r²SCAN+rVV10 run on LiY(BH4)4 [P-42m] finished: heat of formation = -0.33 eV atom⁻¹
r²SCAN+U run on rhombohedral MgMn5O7F [R3m] finished: heat of formation = -2.26 eV atom⁻¹
LDA run on monoclinic potassium tin sulfide K2Sn2S5 [C2/c] finished: heat of formation = -0.81 eV atom⁻¹
r2SCAN run on monoclinic zirconium aluminum germanide Zr6AlGe [Cm] finished: heat of formation = -0.42 eV atom⁻¹
HSE06 run on orthorhombic Na2Ca(O2)2 [Fddd] finished: heat of formation = -1.45 eV atom⁻¹
r²SCAN+rVV10 run on rhombohedral ZnSb2Te [R3m] (remark: doubtful: it includes the strain energy of another functional's geometry) finished: heat of formation = -0.17 eV atom⁻¹
rSCAN run on TiRu3RhAl3 [Amm2] (remark: doubtful: it includes the strain energy of another functional's geometry) finished: heat of formation = -0.89 eV atom⁻¹
B3LYP run on LiCa3OsO6 [R-3c] finished: heat of formation = -2.53 eV atom⁻¹
r2SCAN run on rhombohedral Sr4Rh9Ga5 intermetallic [R-3m] finished: heat of formation = -0.64 eV atom⁻¹
MS1 run on monoclinic InSbSTe2 [Cm] (remark: doubtful: it relaxed to a cell whose proportions differ from the given one's by over 8%) finished: heat of formation = 0.03 eV atom⁻¹
r2SCAN run on Ba1.5Sr0.5In2O5 [Ima2], random alloy finished: heat of formation = -2.33 eV atom⁻¹
LDA run on rhombohedral Ir3Au intermetallic [R-3m] (remark: doubtful: it includes the strain energy of another functional's geometry) finished: heat of formation = 0.19 eV atom⁻¹
r2SCAN run on monoclinic lithium nickel iron oxide Li5Ni2Fe5O12 [C2] finished: heat of formation = -1.76 eV atom⁻¹
vdW-DF3-opt2 run on cubic iron monoaluminide [Pm-3m] finished: heat of formation = -0.35 eV atom⁻¹ [experiment: formation enthalpy = -50 kJ/mol (thermochemical measurement)]
r²SCAN+rVV10 run on trigonal chromium hafnium titanium oxide CrHfTiO7 [P-3] finished: heat of formation = -2.73 eV atom⁻¹
r2SCAN run on orthorhombic lanthanum cobalt germanide La3Co2Ge2 [Immm] finished: heat of formation = -0.53 eV atom⁻¹
r2SCAN run on orthorhombic LaY2Ru intermetallic [Pnma] finished: heat of formation = -0.29 eV atom⁻¹
r2SCAN run on tetragonal TiAg intermetallic [I4_1/amd] finished: heat of formation = 0.06 eV atom⁻¹ [experiment: TiAg (P4/nmm): formation enthalpy = -3.199 kJ/mol (powder, direct synthesis calorimetry)]
r2SCAN run on tetragonal tantalum ruthenium tin boride Ta2Ru5SnB2 [P4/mbm] finished: heat of formation = -0.49 eV atom⁻¹
r2SCAN run on wurtz-stannite MgCu2SiS4 finished: heat of formation = -0.87 eV atom⁻¹
PET-OMat-S (machine-learned potential) run on rhombohedral SrGa3 intermetallic [R-3m] finished: heat of formation = -0.33 eV atom⁻¹
r2SCAN run on monoclinic AgAsO3 [C2/c] finished: heat of formation = -0.95 eV atom⁻¹
r2SCAN run on orthorhombic cesium tin hydride CsSnH [Ama2] finished: heat of formation = -0.27 eV atom⁻¹
r2SCAN run on tetragonal PbLiSeF [P4/nmm] finished: heat of formation = -1.65 eV atom⁻¹